| Compound | Space group | Case | measured | Functional | Remark | Calculated band-gap energy [eV] |
|---|---|---|---|---|---|---|
| orthorhombic V$_{2}$Cr$_{2}$Al$_{5}$ | Immm | biaxially strained by +2% in the (001) plane, cell otherwise fixed | - | rVV10 | - | 0.00 |
| rhombohedral TiAg | R-3m | - | - | GGA-PBEsol | - | 0.00 |
| rhombohedral Pb$_{4}$PdS$_{4}$ | R3m | - | - | rev-vdW-DF2 | - | 0.00 |
| monoclinic Cs$_{3}$Ba$_{2}$NpSe$_{6}$ | C2/m | - | - | HSE | - | 1.33 |
| CaZn7O8 | P3m1 | +2.25% biaxial strain in the (10-10) plane, other dimensions held | - | PBE0 | - | 3.36 |
| La2Mg12Pt7 | P-6 | - | - | r²SCAN | - | 0.00 |
| YbMn2Sb2 | P-3m1 | - | band gap 0.4 eV (single crystal, thermal activation of resistance) | HSE | - | 0.61 |
| Rb3Sc2UTe6 | C2/m, no. 12 | - | - | r2SCAN+rVV10 | - | 0.24 |
| Sn7GeO16 | Immm | - | - | HSE | - | 2.84 |
| orthorhombic Ca$_{5}$Ge$_{2}$As$_{6}$ | Pbam | - | - | r²SCAN | - | 0.00 |
| trigonal CdMnPtO$_{6}$ | P-31c | - | - | HSE | - | 0.23 |
| CdInAsTe | Pmc21 | - | - | HSE | - | 0.56 |
| tetragonal Ti$_{4}$Ni$_{4}$In$_{2}$BiSb | I-4 | - | - | vdW-DF3-opt2 | - | 0.41 |
| cubic InF$_{3}$ | Im-3 | - | InF3 (R-3c): band gap 8.2 eV | HSE | - | 6.38 |
| cubic Laves phase ScNi$_{2}$ | - | 2.5 GPa | - | r²SCAN | - | 0.00 |
| monoclinic Y$_{5}$GaN$_{6}$ | P2/m | cell parameters taken from Sc$_{5}$GaN$_{6}$ | - | r²SCAN | - | 0.30 |
| trigonal MgAl$_{2}$H$_{8}$ | P-3m1 | - | - | GW (G0W0@r2SCAN) | - | 7.72 |
| monoclinic BaSr$_{2}$CaTe$_{4}$ | P2/m | biaxial ε$_{∥}$ = +1%, (100) plane | - | WC | - | 1.50 |
| Co2HfSi2 | I4/mmm | +3% uniaxial strain along [110], other dimensions held | - | HSE | - | 0.00 |
| orthorhombic Mo$_{2}$O$_{5}$ | Pmmn | - | - | r2SCAN+U | - | 1.32 |
| Ba8Ni3Pt | R-3m | - | - | r2SCAN+rVV10 | - | 0.00 |
| orthorhombic NaSrLaZn$_{3}$O$_{6}$ | P2$_{1}$2$_{1}$2$_{1}$ | - | - | HSE | - | 3.96 |
| monoclinic HgZn$_{4}$S$_{2}$Te$_{3}$ | Cm | biaxially strained by -2.25% in the (001) plane, cell otherwise fixed | - | GGA-PBEsol | - | 0.64 |
| trigonal NaGeO$_{6}$I | P312 | - | - | LAK | - | 3.39 |
| rhombohedral CIN | R3m | 1 GPa | - | HSE06+D3 | - | 5.57 |
| trigonal CdZn$_{5}$Se$_{2}$Te$_{4}$ | P3m1 | cell parameters taken from MgZn$_{5}$Se$_{2}$Te$_{4}$ | - | GGA-PBEsol | - | 0.29 |
| orthorhombic In$_{3}$GaN$_{3}$Sb | Amm2 | - | - | GGA-PBEsol | - | 0.00 |
| cubic Fr$_{2}$KGdAt$_{6}$ | Fm-3m | - | - | HSE | - | 3.54 |
| Cs2NiTe2 | C2 | - | - | HSE | - | 1.67 |
| orthorhombic DyMoB$_{4}$ | Pbam | - | - | HSE | 4f levels left out | 0.48 |
| NaGeAsSe3 | P21/m | - | - | HSE | - | 1.21 |
| CsNa2SbSe4 | I-42m | +0.8% uniaxial strain along [100] | - | rSCAN | - | 2.05 |